Simulation summary

When Ba₃AlN₃ (barium aluminum nitride) (space group P6₃/m, #176) is calculated with r²SCAN, the elastic shear modulus is 17 GPa and the Young modulus is 44 GPa.
We ran r²SCAN on Mg₂ZnAl₂ intermetallic (space group C2/c, #15) and found that its volume is 19.3 Å^3/atom.
We ran r²SCAN on Hf₂Pd₃Cu₃ intermetallic (space group R32, #155) and found that its distance between the nearest palladium and copper atoms is 2.49 angstrom and its distance between the nearest hafnium and copper atoms is 2.71 angstrom.
When ordered LiIn₀.₅Al₀.₅SSe (space group P1, #1) is calculated with HISS (remark: without LO-TO splitting), the ω_max(Γ) is 439 cm^-1.
When Ca₃SnO (110) on a BeS (110) substrate is calculated with r2SCAN+rVV10, the work of separation per unit area is 0.564 J/m2, the shortest film–substrate distance is 2.86 angstrom and the interface dipole is -1.21 eV.
We ran r2SCAN+U on ordered Sr₀.₅Ca₃.₅Mn₃AlO₁₀ (space group P1, #1) and found that its energy above the ground-state hull is 77 meV/atom and its D_calc is 4.08 g cm⁻³.
We ran r²SCAN on LaBiO₂S (space group P3m1, #156) and found that its largest thickness-shear coupling k² is 13.8 %, its maximum effective transverse piezoelectric stress constant of a clamped thin film is 1.77 C m⁻² and its maximum harvesting FOM (e31,f)²/(ε_0ε_r) is 9.4 GPa.
When Au₂SeCl₂ (space group P1̄, #2) is calculated with r2SCAN+rVV10 shifted to the HSE06 gap, the long-wavelength refractive index is 3.68, the ε∞ is 13.5, the long-wavelength Δn is 2.258, the Δn at 589 nm is 0.790 and the optical absorption edge at 1 μm⁻¹ (direct transitions only) is 1.26 eV.
We ran HSEsol on Ge and found that its c33 is 135 GPa, its c44 is 71.1 GPa and its c66 is 71.1 GPa. In experiments on it, the C44 is 67.1 GPa (at room temperature, by ultrasonic waves, on a single crystal).
When V₁₁CrB₈ (vanadium chromium boride) (space group P2/m, #10) is calculated with r²SCAN, the absorption cross section per particle volume (C_abs/V) for a small sphere immersed in water, 400 to 700 nm is 11 μm²/μm³ and the absorption cross section per particle volume (C_abs/V) for a small sphere immersed in water, 700 to 1350 nm is 4.3 μm²/μm³.
We ran WC on elpasolite K₂NaFeF₆ and found that its largest local magnetic moment (spin contribution) is 3.907 Bohr magnetons.
When KTlZnCl₄ (potassium thallium zinc chloride) (space group P2₁/m, #11) is calculated with r2SCAN+rVV10, the effective electron mass at 7° to the [101̄] direction is 0.51 m_0, the effective electron mass at 11° to the [101] direction is 0.96 m_0 and the b-axis electron effective mass is 1.2 m_0.